First-principles data

When CuCrO2 (R-3m) is measured, the ordered moment is 2.8 μB (for Cr, give or take 0.2, the largest moment of an elliptical helix, at 5 K, by neutron diffraction, on a single crystal). With r2SCAN+U, we obtain for CuCrO2 in Pnma a max. atomic moment of 2.46 μB, a magnetisation μ_0M of 0.00 T and an energy advantage of parallel spin alignment over the best alternative arrangement of -4 meV per magnetic atom.